Computed values

Compound, Symmetry, System, Method, Remark, Result, measured
cadmium zinc oxide CdZn2O3, Cc, evaluated at temperature T = 300 K, r2SCAN, -, 3rd-order/2nd-order force ratio in percent for thermal displacements with classical statistics 22; four-phonon percentage of the total scattering rate of heat-carrying phonons 11; wave-like tunneling share of κ_L in percent 2, -
Sr2Pd4Sb3P, P-4m2, 121Sb Mössbauer spectrum, r2SCAN, -, average isomer shift relative to InSb 0.77 mm/s, -
intermetallic TcFe2Co, Cmcm, -, PBEsol, -, shear modulus 185 GPa; Young's modulus of elasticity 465 GPa, -
TlPdI2Br6, P1, -, r2SCAN+rVV10, -, ΔE_f -0.29 eV per atom, -
lanthanum manganese oxide LaMnO4, P21/c, -, r2SCAN+U, -, "rms displacement of O along the a axis at 298 K 0.100 angstrom; O rms displacement from equilibrium along b, ⟨u_b²⟩^(1/2), at 298 K 0.109 angstrom; u_rms of O along c at 298 K 0.103 angstrom", -
MnTe, F-43m, -, r2SCAN, -, net magnetization 0.00 μB per atom, -
SiO2 (001) [P41212] on top of ScTaO4 (010), -, -, r2SCAN+rVV10, -, work per unit area to separate the interface into two free surfaces 2.73 J/m²; smallest cross-interface atomic separation 1.67 angstrom; dipole-induced potential shift at the interface 2.18 eV, -
vanadium indium gallium nitride V4InGaN2, P-6m2, -, r2SCAN, -, ⟨V_Bader⟩(V) 10.0 Å3; ⟨V_Bader⟩(In) 22.0 Å3; ⟨V_Bader⟩(Ga) 19.0 Å3; ⟨V_Bader⟩(N) 10.2 Å3, -
intermetallic MoRhIr4, Cmmm, -, r2SCAN, -, total DOS at the Fermi energy calculated with SOC 0.67 per eV per atom, -
"a-B–N–H (30 at.% B, 25 at.% N and 45 at.% H, 1.892 g/cm3)", -, -, r2SCAN+rVV10, a learned potential made the glass, Young's modulus of elasticity 128 GPa; average number of nearest neighbors per atom 3.80; avg. bond length 1.557 angstrom; formation energy per atom -0.476 eV per atom; calculated pressure 7.2 GPa, -
BiTiNbO6, P1, -, r2SCAN with spin–orbit coupling, -, valence-band spin splitting 9 meV; CB spin splitting 4 meV; conduction-band spin-splitting coefficient α 0.12 eV Å, -
lithium neptunium sulfide Li3NpS4, C2/c, -, HSE06, -, maximum site-projected spin moment 2.413 μB, -
RbCa2NpBr8, P2/m, -, r2SCAN+rVV10, -, electron effective mass for density of states calculations 16 m_0; effective density of states in the conduction band at 300 K 1.6e+21 cm^-3; spacing of the two lowest conduction bands in the spin channel of the CBM 0.11 eV; hole eff. mass 18 m_0; density-of-states mass m_d* for holes 6.4 m_0; effective valence band density of states (300 K) 4e+20 cm^-3, -
LaCrAs2, R-3m, -, PBEsol, -, net magnetization 0.71 μB per atom, -
Ca2CrO3Br, P4/nmm, -, r2SCAN+rVV10, not the ground state, electron effective mass m* 2.00 m_0, -
Ba2Mg4AlGe3, P-4m2, -, r2SCAN, -, wavelength of the dip in R(λ) 630 nm; reflectivity at the bottom of the spectral dip 38 %, -
Mn2Pd3Ag, P4/mmm, -, r2SCAN, -, worst-axis ρ_0λ 36.9 ×10⁻¹⁶ Ω m², -
intermetallic TiPd5Cu2, I4/mmm, -, r2SCAN, -, lightness (L*) 86; color coordinate a* 0.00; CIE 1976 b* coordinate 0.00; C* (CIELAB color) 0.00, -
zinc-blende indium(III) phosphide, -, -, PBE0, -, ΔE_f -0.36 eV per atom, "formation enthalpy -75 kJ/mol (298 K, thermochemical tables)"
C8H15N3S, P-1, -, r2SCAN+rVV10, -, electron effective mass m* 1.80 m_0, -
lutetium indium oxide Lu5In3O, I4/mcm, -, r2SCAN, -, real part of the dielectric function at 633 nm -5.2; ε_2 at 633 nm 18, -
potassium rhenium oxide K2ReO4, I4/mmm, -, r2SCAN, -, compression modulus 80 GPa, -
Na2LiAlH6, Fm-3m, electrons, HSE06 with spin–orbit coupling, -, peak relaxation-time-normalized power factor at 300 K with S at least 100 μV K⁻¹ in absolute value 24 ×10¹⁰ W/(m K² s), -
RuSi4P4, P1, holes, r2SCAN with spin–orbit coupling, -, thermopower S with 1e+18 carriers/cm³ at 600 K 686 uV/K; thermopower S with 1e+19 carriers/cm³ at 600 K 488 uV/K; thermopower S with 1e+20 carriers/cm³ at 600 K 299 uV/K; thermopower S with 1e+21 carriers/cm³ at 600 K 145 uV/K, -